First-principles data

Hg7Sn (Fm-3m) | MACE-MPA-0 (machine-learned potential) (remark: without LO-TO splitting) | highest zone-center phonon: 66 cm⁻¹
Pd3Pt3Ta2 (Pmmm) | SevenNet-0 (machine-learned potential) (remark: without LO-TO splitting) | highest zone-center phonon: 165 cm⁻¹
CdCsGdSe3 (Cmcm) | r²SCAN+rVV10 (remark: without LO-TO splitting) | highest zone-center phonon: 209 cm⁻¹
AgCu2O10S2 (C2/m) | r2SCAN (remark: has imaginary modes; without LO-TO splitting) | highest zone-center phonon: 1241 cm⁻¹
BaH2Ni3O10V2 (R-3m) | r²SCAN+U (remark: without LO-TO splitting) | highest zone-center phonon: 3259 cm⁻¹
scandium sesquioxide (P63/mmc), same cell size and shape as In2O3 | HSE06 (remark: without LO-TO splitting) | highest zone-center phonon: 606 cm⁻¹; vs measured: unstrained Sc2O3 (Ia-3): highest zone-centre phonon 669 cm⁻¹ (powder, Raman)
Al23V4 (P63/mmc) | SevenNet-0 (machine-learned potential) (remark: without LO-TO splitting) | highest zone-center phonon: 300 cm⁻¹
IrNiW2 (Pmm2) | PBEsol (remark: without LO-TO splitting) | highest zone-center phonon: 230 cm⁻¹